First-principles data

AsSeZr (space group Immm, orthorhombic); r2SCANh; volume 21 Å³/atom
Na3Al3Sb4 (space group I-43d); DFT-r2SCAN; volume 25 Å³/atom
PaSb (space group R-3m, rhombohedral); r2SCAN+rVV10; volume 30 Å³/atom
Ag2Zr (space group I4/mmm, tetragonal); DFT-r2SCAN; volume 19 Å³/atom
Ga4RuY (space group Pmma, orthorhombic); DFT-r2SCAN; volume 18 Å³/atom
LiPrSb (space group P4/nmm, tetragonal); DFT-r2SCAN; volume 25 Å³/atom
SrCuSeF (space group P4/nmm), -2% uniaxial strain along [110]; PET-OMAD-S (machine-learned potential); volume 17 Å³/atom; vs experiment: unstrained SrCuSeF (P4/nmm): volume 18.25 Å³/atom (diffraction)
Ni2In3 (space group P-3m1); HISS; volume 17 Å³/atom; vs experiment: volume 17.65 Å³/atom (diffraction)
B6Nb2Zr (space group P6/mmm, hexagonal); DFT-r2SCAN; volume 10 Å³/atom
Ba12CaSr6 (space group R-3, rhombohedral); DFT-r2SCAN; volume 64 Å³/atom
C17H16BrNO3S (space group P-1, triclinic); r2SCAN+rVV10; volume 10 Å³/atom
BaInLa (space group P4/nmm, tetragonal); DFT-r2SCAN; volume 41 Å³/atom